Computed values

In the lab, Mg2Si (Fm-3m) shows a band gap of 0.77 eV (extrapolated to 0 K). Within DFT-PBE, Mg₂Si (dimagnesium silicide) (space group Cmcm, no. 63) is found to have a calculated band gap of 0.00 eV.
Gd₂OS₂ (space group P2₁/c, no. 14) was studied in r2SCAN+rVV10, where its energy of formation equals -2.93 eV/atom.
Within GW (G₀W₀@r2SCAN), CsLuZnTe3 (space group Cmcm) (start: r²SCAN) is found to have a calculated band gap of 2.65 eV.
Within DFT (LDA), NiIr₃ (space group P4/mmm, no. 123) is found to have a volume of 13.0 Å³/atom.
Mg₅ZnAs₄ (space group P3m1, no. 156) was studied in DFT-HSE06, where its calculated least direct gap equals 1.51 eV.
Within VASP (PBEsol), GaSb grown in a hydrogen ambient (10^−2 bar, 625 °C, anion share 0.5) with Si at a doping level of 10^17.6 cm⁻³ and given a post-growth anneal at 450 °C (remark: in holes, at the solubility limit) is found to have a log10 of the doping limit per cm³ of 20.17.
Zn₅Zr₂Se₄Cl₁₀ (space group P2, no. 3) was studied in HSE06+D3, where its energy of formation equals -1.45 eV/atom.
Within DFT-HSE06, NdTiNbO6 (space group P21/c) (remark: 4f levels left out) is found to have a calculated band gap of 4.55 eV.